## FexZn1−xTa2O6 (x = 0.75) in P4_2/mnm, no. 136, random alloy
HSE06 results
calculated energy band gap: 2.59 eV

## Na2AgMnF8 in Cmmm, no. 65
HSE06 results
calculated energy band gap: 2.88 eV

## CaLuIO6 in P-31c, no. 163
r2SCAN results
calculated energy band gap: 3.28 eV

## MgHf in P4/nmm, no. 129
r2SCAN results
calculated energy band gap: 0.00 eV

## ordered AlAs0.5Sb0.5 in P3m1, no. 156, +0.5% (0001) biaxial strain
HSE06 results
calculated energy band gap: 0.93 eV

## CsMo3S3 in P6_3/m, no. 176
r2SCAN results
calculated energy band gap: 0.00 eV

## Pt3GeBi2 in Cmcm
r2SCAN results
calculated energy band gap: 0.00 eV

## TiSe2I2 in P-1, no. 2
r2SCAN+rVV10 results
calculated energy band gap: 0.78 eV

## Na2LiAuSe2 in Ibam
HSE06 results
calculated energy band gap: 3.04 eV

## Ba2WO5 in Pnma, no. 62, applied [001]–[100] shear of +1.5%
r2SCAN results
calculated energy band gap: 3.20 eV
experimental value: unstrained Ba2WO5 (Pnma): band gap = 3.9 eV (powder, UV-vis diffuse reflectance)

## Cs3CaCe3S8 in R-3m, no. 166
r2SCAN+rVV10 results
calculated energy band gap: 0.00 eV

## RbCa2Cl5 in Immm, (100) surface, 8.4 Å film
HSE06 results
calculated energy band gap: 5.79 eV

## Mg2Zn2S3Te in Amm2, no. 38, under 4 GPa
DD-r2SCANH results
calculated energy band gap: 2.72 eV

## HfW2O8 in P-3m1, no. 164
HSE06+D3 results
calculated energy band gap: 5.25 eV

## La2Pt3Hg3 in Amm2, no. 38, -2.4% (001) biaxial strain, out-of-plane dimension fixed
LDA results
calculated energy band gap: 0.00 eV

## LuGaO3 in P6_3/mmc, no. 194
r2SCAN results
calculated energy band gap: 3.01 eV

## Sr3InO in Pm-3m, no. 221, +2% (001) biaxial strain, out-of-plane dimension fixed
HSE06 results
calculated energy band gap: 0.00 eV

## (110) AlNbO4 surface in C2/c, no. 15, film thickness 8.6 Å
HSEsol results
calculated energy band gap: 3.83 eV

## TaB2 in P6_3/mmc, no. 194
LDA results
calculated energy band gap: 0.00 eV
experimental value: TaB2 (phase not stated): band gap = 0 eV (metallic, no gap)

## Y3IrCu2Al3 in P-62m, no. 189
SCAN results
calculated energy band gap: 0.00 eV

## MgAl10O16 in R3m, no. 160
HSE06 results
calculated energy band gap: 6.62 eV

## Fe3NiSi4 in R3, at 7.5 GPa
PBEsol results
calculated energy band gap: 0.00 eV

## Ge3MoF9 in Cc, no. 9
HSE06 results
calculated energy band gap: 4.21 eV

## NdGdOs2P2O2 in P4mm, no. 99
r2SCAN results
remark: 4f levels left out
calculated energy band gap: 0.00 eV

## Al2WO6 in P6/mcc
r2SCAN0 results
calculated energy band gap: 6.68 eV

## CaIn6Ga in P4/mmm, no. 123
r2SCAN results
calculated energy band gap: 0.00 eV

## Rb3SmSc2Te6 in C2/m, no. 12
HSE06 results
remark: 4f levels left out
calculated energy band gap: 1.70 eV

## AlIrF6 in R-3, no. 148
r2SCAN results
calculated energy band gap: 2.88 eV

## Na2SrMnBr8 in P2/m, no. 10
r2SCAN+U+rVV10 results
calculated energy band gap: 0.15 eV

## rock-salt LiCl, at the r2SCAN geometry
B3LYP results
calculated energy band gap: 8.21 eV
experimental value: band gap = 9.33 eV

## Li2MgCdHfO5 in C2, no. 5
DD-r2SCANH with spin-orbit coupling results
calculated energy band gap: 6.06 eV

## Cu2ZrP2 in P-3m1, no. 164, +3% axial strain in the [0001] direction
HSE06 results
calculated energy band gap: 0.00 eV